Calculated properties

According to PBEsol+DMFT, MoSi2-type Ti2Pd (I4/mmm) has an electronic specific-heat coefficient γ of 5.148 mJ/(mol K²).
At the PBEsol+DMFT level, Co5Al (P-62m) (-2% biaxial strain in the (0001) plane) shows an electronic specific-heat coefficient γ of 61.86 mJ/(mol K²).
According to PBEsol+DMFT, NbSnS2Se2 (P-3m1) (+1% equibiaxial strain in (0001), other strain components zero) has an electronic specific-heat coefficient γ of 7.350 mJ/(mol K²).
At the PBEsol+DMFT level, Nb2CuCS2 (P3m1) (-1.5% biaxial strain in the (11-20) plane) shows an electronic specific-heat coefficient γ of 4.284 mJ/(mol K²).
According to PBEsol+DMFT, CsNiH (Cmcm) (lattice parameters set to FrNiH values) has an electronic specific-heat coefficient γ of 4.317 mJ/(mol K²).
According to PBEsol+DMFT, TiV3SSe7 (Pm) has an electronic specific-heat coefficient γ of 61.32 mJ/(mol K²).
According to PBEsol+DMFT, Nb2WMo (Fm-3m) has an electronic specific-heat coefficient γ of 5.248 mJ/(mol K²).
At the PBEsol+DMFT level, a (0001)-oriented surface of RhZn2Ga (P6_3/mmc) (4.0 Å thick film) shows an electronic specific-heat coefficient γ of 4.332 mJ/(mol K²).
According to PBEsol+DMFT, niobium gallium carbide (Nb2GaC) (R3m) has an electronic specific-heat coefficient γ of 4.448 mJ/(mol K²).
At the PBEsol+DMFT level, a (100)-oriented surface of La2Rh2In (P4/mbm) (3.8 Å thick film) shows an electronic specific-heat coefficient γ of 7.130 mJ/(mol K²).
At the PBEsol+DMFT level, BaRuO3 (P63mc) shows an electronic specific-heat coefficient γ of 22.695 mJ/(mol K²).
According to PBEsol+DMFT, Zr3Nb3Ir2 (Pmm2) (+1.12% shear strain between [100] and [001]) has an electronic specific-heat coefficient γ of 14.152 mJ/(mol K²).
At the PBEsol+DMFT level, ScCo4Zn (F-43m) (+1.5% [111] uniaxial strain) shows an electronic specific-heat coefficient γ of 67.74 mJ/(mol K²).
At the PBEsol+DMFT level, NbSiSe (P4/nmm) shows an electronic specific-heat coefficient γ of 3.291 mJ/(mol K²).
According to PBEsol+DMFT, SrLaTi2O6 (I-42m) has an electronic specific-heat coefficient γ of 11.35 mJ/(mol K²).
According to PBEsol+DMFT, Mo2Ag3Co3 (Amm2) has an electronic specific-heat coefficient γ of 26.408 mJ/(mol K²).
According to PBEsol+DMFT, a (110)-oriented surface of VRuCoGa (F-43m) (8.2 Å thick film) has an electronic specific-heat coefficient γ of 8.488 mJ/(mol K²).
At the PBEsol+DMFT level, HfZrVSe6 (R3) shows an electronic specific-heat coefficient γ of 54.180 mJ/(mol K²).
According to PBEsol+DMFT, YMn3Ga9 (C2/m) (lattice parameters set to YMn3Al9 values) has an electronic specific-heat coefficient γ of 46.84 mJ/(mol K²).
At the PBEsol+DMFT level, a (001)-oriented surface of Ti4CSb2 (I4/mmm) (14.0 Å thick film) shows an electronic specific-heat coefficient γ of 21.413 mJ/(mol K²).
According to PBEsol+DMFT, VNiAs (Pnma) (+1% uniaxial strain along [100]) has an electronic specific-heat coefficient γ of 3.711 mJ/(mol K²).
According to PBEsol+DMFT, La4NiPdN4 (Cmmm) (biaxially strained by +2.4% in the (001) plane) has an electronic specific-heat coefficient γ of 0.40 mJ/(mol K²).
According to PBEsol+DMFT, TiAu2 (P4/nmm) has an electronic specific-heat coefficient γ of 4.158 mJ/(mol K²).
According to PBEsol+DMFT, AlB2-type CrB2 (P6/mmm) has an electronic specific-heat coefficient γ of 13.113 mJ/(mol K²). Experiment gives it a Sommerfeld coefficient of 12.99 mJ/(mol K²) (at a low temperature, from the heat capacity, on a single crystal).